Ga₂SeTe₂ (space group #44), (001) in-plane biaxial strain of +3% by HSE06 -> calculated minimum direct band gap 1.789 eV; vs experimental value: unstrained Ga2SeTe2 (defect zincblende, vacancies without long-range order, F-43m): band gap 1.27 eV (optical transmission and reflectance)
Ba₂CdSeO₆ (space group #225) by mBEEF -> calculated minimum direct band gap 0.369 eV
YbLa₂O₄I (space group #123), (001) biaxial strain, ε∥ = +3%, ε⊥ = 0 by EV93 (remark: 4f levels left out) -> calculated minimum direct band gap 3.423 eV
In₂O₃ (indium oxide) (space group #12), +1.5% [100] uniaxial strain by PBE0 -> calculated minimum direct band gap 2.944 eV, E_strain 0.803 meV atom⁻¹, σ (uniaxial, tension positive) 1.374 GPa; vs experimental value: unstrained In2O3 (Ia-3): band gap 2.6 eV
LaAlF₆ (space group #225) by GW (G0W0@HSE06) -> calculated minimum direct band gap 11.46 eV
CuAu-ordered Ga₀.₅Al₀.₅N by HSE06@PBE -> calculated minimum direct band gap 4.181 eV
Sr₂HgO₃ (space group #139) by HSE06 (remark: doubtful: two programs disagree under PBEsol) -> calculated minimum direct band gap 2.375 eV
Sb₂TlO₄F (space group #12) by B3PW91 -> calculated minimum direct band gap 2.479 eV
NaLiRaSnSe₄ (space group #82) by M06-2X -> calculated minimum direct band gap 5.241 eV
Ba₄As₂ClBr (space group #10), lattice parameters set to Sr₄As₂ClBr values by HSE06 -> calculated minimum direct band gap 1.365 eV
ordered Zn₀.₅Cd₀.₅Te (space group #115), +3% [110] uniaxial strain, lateral dimensions fixed by HSE06 -> calculated minimum direct band gap 1.603 eV
Au2HPS4 (space group P1), on the lattice of Ag2HPS4 by sX-LDA -> calculated minimum direct band gap 1.976 eV
BaSrTe₂O₈ (space group #164) by LMBJ -> calculated minimum direct band gap 5.333 eV
GeAsSe (space group #52), (001) in-plane biaxial strain of -1.5% by HSE06+D3(BJ) -> calculated minimum direct band gap 2.584 eV
CsGaTe2 (space group C2/c), on the lattice of CsGaSe2 by HSE06 -> calculated minimum direct band gap 2.023 eV
VNbO₅ (space group #129), -0.75% [100] uniaxial strain by MN12-SX -> calculated minimum direct band gap 3.123 eV
calcium ferrite-type CaAl2O4 (space group Pnma), at 8 GPa by PBEsol -> calculated minimum direct band gap 4.825 eV
BaSrTi₂O₆ (BST50) (space group #123) by r2SCAN -> calculated minimum direct band gap 2.430 eV; vs experimental value: BaSrTi2O6 (alloy, Pm-3m): smallest direct gap 3.96 eV (film, optical transmittance)
B3 beryllium selenide, [001], [110] shear strain component = +1.12% by HSE06 -> calculated minimum direct band gap 5.315 eV; vs experimental value: unstrained BeSe (zincblende, F-43m): smallest direct gap 5.5 eV (direct gap at zone centre)
Pb₂Cd₂S₃Te (space group #6), +3% [010] uniaxial strain by r2SCAN+SOC -> calculated minimum direct band gap 1.338 eV
BeZn₃Se₄ (space group #215), +3% [001] uniaxial strain by HSE06 -> calculated minimum direct band gap 2.813 eV, directionally averaged hole effective mass (harmonic mean) 0.351 mₑ, E_strain 3.775 meV atom⁻¹, σ (uniaxial, tension positive) 1.932 GPa
BeZnS₂ (space group #115), under 1.5 GPa pressure by PBEsol -> calculated minimum direct band gap 3.025 eV
Hf₂ZrTiSe₈ (space group #10), freestanding sheet, 1L by HISS+SOC -> calculated minimum direct band gap 1.012 eV
InS (indium monosulfide) (space group #58) by HISS (remark: doubtful: the result may owe much to the strain of another method's geometry) -> calculated minimum direct band gap 2.910 eV; vs experimental value: smallest direct gap 2.58 eV (orthorhombic, single crystal, 10 K, optical absorption)